r2SCAN meta-GGA predicts that rubidium mercury zinc fluoride (Rb3HgZn2F9) (P-3m1, No. 164) has an E_hull of 2 meV/atom, a cohesive energy per atom of 3.51 eV/atom, a density of 5.51 g/cm³ and a DFT+SOC formation energy of -2.601 eV/atom.

r2SCAN+rVV10 gives C11H8N2S (P2_1, No. 4) an E_hull of 269 meV/atom, a cohesive energy per atom of 5.20 eV/atom and a density of 1.49 g/cm³.

r2SCAN+U gives barium manganese chromium oxide (BaMnCr2O8) (P-3m1, No. 164) an E_hull of 48 meV/atom and a density of 3.70 g/cm³.

r2SCAN meta-GGA predicts that barium praseodymium cobalt sulfide (BaPr2CoS5) (I4/mcm, No. 140) (remark: 4f levels left out) has an E_hull of 0.0 meV/atom, a density of 4.97 g/cm³ and a net magnetic moment excluding 4f moments of 0.00 μB per formula unit.

r2SCAN+rVV10 gives cesium mercury protactinium chloride (CsHgPaCl6) (P-31c, No. 163) an E_hull of 99 meV/atom, a cohesive energy per atom of 3.77 eV/atom, a density of 4.02 g/cm³ and a DFT+SOC formation energy of -1.962 eV/atom.

r2SCAN+U predicts that cesium lithium neptunium chloride (Cs2LiNpCl6) (Fm-3m, No. 225) has an E_hull of 3 meV/atom and a density of 3.95 g/cm³.

r2SCAN meta-GGA gives Na3Ag(CO3)2 (C2/m, No. 12) an E_hull of 49 meV/atom, a cohesive energy per atom of 4.77 eV/atom and a density of 3.50 g/cm³.

r2SCAN meta-GGA gives strontium magnesium ruthenium oxide (SrMgRu2O8) (P-3m1, No. 164) an E_hull of 129 meV/atom, a cohesive energy per atom of 4.85 eV/atom and a density of 3.87 g/cm³.

r2SCAN+rVV10 gives GaBr (C2/m) an E_hull of 29 meV/atom, a cohesive energy per atom of 2.86 eV/atom and a density of 3.97 g/cm³.

r2SCAN+rVV10 predicts that C12H8CdI2N2 (C2/c, No. 15) has an E_hull of 177 meV/atom, a cohesive energy per atom of 5.08 eV/atom, a density of 2.73 g/cm³ and a DFT+SOC formation energy of -0.079 eV/atom.

r2SCAN+rVV10 predicts that francium cerium sulfide (FrCeS2) (P6_3/mmc, No. 194) has an E_hull of 0.0 meV/atom, a density of 5.50 g/cm³ and a DFT+SOC formation energy of -2.087 eV/atom.

r2SCAN+U gives ZnNpF6·3H2O (C2/c, No. 15) an E_hull of 0.0 meV/atom and a density of 4.72 g/cm³.

r2SCAN+rVV10 predicts that C13H14O3S2 (P21) has an E_hull of 193 meV/atom, a cohesive energy per atom of 4.80 eV/atom and a density of 1.46 g/cm³.

r2SCAN+rVV10 gives Ba3Br5Cl (C2/c, No. 15) an E_hull of 41 meV/atom, a cohesive energy per atom of 4.32 eV/atom and a density of 4.26 g/cm³.

As measured, Li2UMo2O10 (P-1) has a formation enthalpy of -3456 kJ/mol (powder, 298 K, HF solution calorimetry). r2SCAN meta-GGA gives lithium uranium molybdenum oxide (Li2UMo2O10) (P-1, No. 2) an E_hull of 0.0 meV/atom, a cohesive energy per atom of 5.73 eV/atom, a density of 4.40 g/cm³ and a DFT+SOC formation energy of -2.525 eV/atom.

r2SCAN+U+rVV10 predicts that mercury nickel iodide (HgNi2I6) (P-31m, No. 162) has an E_hull of 31 meV/atom, a density of 6.17 g/cm³ and a DFT+SOC formation energy of -0.255 eV/atom.

r2SCAN meta-GGA gives Ba(SCN)Cl (P21/m) an E_hull of 80 meV/atom, a cohesive energy per atom of 5.05 eV/atom and a density of 3.26 g/cm³.

r2SCAN+rVV10 predicts that K2Y2USe6 (C2/m) has an E_hull of 11 meV/atom, a cohesive energy per atom of 4.88 eV/atom, a density of 4.69 g/cm³ and a DFT+SOC formation energy of -1.901 eV/atom.

r2SCAN+rVV10 gives HgAsS2Br (P2_1/m, No. 11) an E_hull of 54 meV/atom, a cohesive energy per atom of 2.55 eV/atom, a density of 5.32 g/cm³ and a DFT+SOC formation energy of -0.261 eV/atom.

r2SCAN+rVV10 gives Rb2K2ZnBi2 intermetallic (R-3m, No. 166) an E_hull of 11 meV/atom, a cohesive energy per atom of 1.93 eV/atom, a density of 3.80 g/cm³ and a DFT+SOC formation energy of -0.451 eV/atom.

r2SCAN meta-GGA predicts that sodium protactinium neptunium sulfide (Na3PaNp3S8) (R-3m, No. 166) has an E_hull of 22 meV/atom, a cohesive energy per atom of 5.01 eV/atom, a density of 5.45 g/cm³ and a DFT+SOC formation energy of -1.857 eV/atom.

In the lab, BF3 (phase not stated) shows a density of 1.87 g/cm³ (143 K, solid, relative density). r2SCAN+rVV10 gives BF3 (P21/c) an E_hull of 0.0 meV/atom, a cohesive energy per atom of 5.26 eV/atom and a density of 2.25 g/cm³.

Experimentally, Ag2FeSiS4 (monoclinic) has a density of 4.242 g/cm³ (single crystal, calculated from X-ray cell). r2SCAN meta-GGA gives Ag2FeSiS4 (Pc, No. 7) an E_hull of 6 meV/atom, a cohesive energy per atom of 3.86 eV/atom and a density of 4.26 g/cm³.

r2SCAN meta-GGA gives rubidium plutonium fluoride (RbPuF5) (C2/c, No. 15) an E_hull of 97 meV/atom, a cohesive energy per atom of 4.81 eV/atom, a density of 4.19 g/cm³ and a DFT+SOC formation energy of -3.628 eV/atom.

r2SCAN+rVV10 gives Ba8P3NBr4 (R-3m, No. 166) an E_hull of 36 meV/atom, a cohesive energy per atom of 4.17 eV/atom and a density of 4.53 g/cm³.

r2SCAN+U predicts that lithium manganese tin oxide (Li2Mn3SnO8) (Cmc2_1, No. 36) has an E_hull of 11 meV/atom, a density of 4.88 g/cm³ and a DFT+SOC formation energy of -2.072 eV/atom.

r2SCAN+rVV10 gives Hg3Nb2(SO4)F10 (Fdd2, No. 43) an E_hull of 0.0 meV/atom, a cohesive energy per atom of 4.37 eV/atom, a density of 5.73 g/cm³ and a DFT+SOC formation energy of -2.407 eV/atom.

r2SCAN+rVV10 gives C10H8ClN3O4 (P2_1, No. 4) an E_hull of 359 meV/atom, a cohesive energy per atom of 4.96 eV/atom and a density of 1.68 g/cm³.

r2SCAN+U+rVV10 predicts that CsNiCl3 (caesium nickel chloride) (P6_3/mmc, No. 194) has an E_hull of 0.0 meV/atom and a density of 3.82 g/cm³.

r2SCAN meta-GGA gives terbium erbium copper oxide (TbErCu2O4) (P-3m1, No. 164) (remark: 4f levels left out) an E_hull of 28 meV/atom and a density of 7.07 g/cm³.

r2SCAN meta-GGA predicts that Na2BaPtH8 (P-3m1) has an E_hull of 33 meV/atom, a cohesive energy per atom of 2.83 eV/atom, a density of 4.09 g/cm³ and a DFT+SOC formation energy of -0.455 eV/atom.

r2SCAN+rVV10 gives Rb4TeSe (P4/mmm) an E_hull of 13 meV/atom, a cohesive energy per atom of 2.64 eV/atom, a density of 3.27 g/cm³ and a DFT+SOC formation energy of -1.216 eV/atom.